{"compound": "In4AsPSb2", "space_group": "I-4", "system": "uniaxially strained by -1% along [001]", "method": "r2SCAN meta-GGA", "computed smallest direct gap [eV]": 0.182}
{"compound": "BaAgAuTe2", "space_group": "Cmme", "method": "r²SCAN+SOC", "computed smallest direct gap [eV]": 0.985}
{"compound": "RbBTiO4", "space_group": "F-43m", "method": "HSE06 hybrid DFT", "computed smallest direct gap [eV]": 5.930}
{"compound": "KHS", "space_group": "I4/m", "method": "SCAN0", "computed smallest direct gap [eV]": 5.528}
{"compound": "Si (silicon)", "space_group": "Ia-3", "system": "(110) slab, H-capped slab of thickness 4.7 Å", "method": "HSE06 hybrid DFT", "computed smallest direct gap [eV]": 2.859, "experiment": "bulk Si (Ia-3): band gap = 0.03 eV (far-infrared transmission)"}
{"compound": "Ga2AlAs3", "space_group": "P31m", "method": "HSE06 hybrid DFT", "computed smallest direct gap [eV]": 1.518}
{"compound": "CrF6 (chromium hexafluoride)", "space_group": "R-3", "system": "under 6 GPa pressure", "method": "r²SCAN+rVV10", "computed smallest direct gap [eV]": 1.787}
{"compound": "Sr2Ge3S8", "space_group": "C2/m", "method": "evGW0@r²SCAN", "computed smallest direct gap [eV]": 1.875}
{"compound": "wolframite InTaO4", "space_group": "P2/c", "system": "+2% biaxial strain in the (010) plane", "method": "DFT (PBEsol)", "computed smallest direct gap [eV]": 3.551}
{"compound": "Ag2SiSe3", "space_group": "C2/c", "method": "HSE06 hybrid DFT", "computed smallest direct gap [eV]": 1.111}
{"compound": "Cd5S2Se3", "space_group": "R3m", "system": "+1% biaxial strain in the (0001) plane", "method": "HSE06 hybrid DFT", "computed smallest direct gap [eV]": 1.538, "energy relative to the unstrained cell [meV/atom]": 1.581, "mean in-plane stress, positive in tension [GPa]": 0.913}
{"compound": "ScGaCO", "space_group": "R-3m", "method": "sX-LDA", "computed smallest direct gap [eV]": 1.913}
{"compound": "ordered Mg0.5Hg0.5S", "space_group": "P3m1", "method": "HISS", "computed smallest direct gap [eV]": 1.917, "hole mass (harmonic mean over directions) [m_e]": 0.453}
{"compound": "Ca6SnSiO2", "space_group": "P4/mmm", "method": "HSE06 hybrid DFT", "computed smallest direct gap [eV]": 0.438}
{"compound": "MgBe2Se3", "space_group": "Cc", "system": "(010) surface, 17.3 Å film", "method": "TASK", "computed smallest direct gap [eV]": 4.262}
{"compound": "SnPt2S4Se2", "space_group": "P3m1", "system": "uniaxially strained by -3% along [1-100]", "method": "rVV10", "remark": "doubtful: the gap is so narrow that the bands may be crossed or inverted", "computed smallest direct gap [eV]": 0.743}
{"compound": "ordered Mg0.75Zn0.25O", "space_group": "P3m1", "system": "+1.5% (0001) biaxial strain", "method": "DFT (PBEsol)", "computed smallest direct gap [eV]": 2.036}
{"compound": "Mg3ScGaO6", "space_group": "R3m", "method": "DFT-LDA", "computed smallest direct gap [eV]": 2.847}
{"compound": "Sr2CaBr6", "space_group": "C2/m", "method": "DFT-LDA", "computed smallest direct gap [eV]": 3.925}
{"compound": "C18H12N4", "space_group": "P-1", "system": "under 1 GPa pressure", "method": "DD-r²SCANH", "computed smallest direct gap [eV]": 2.786}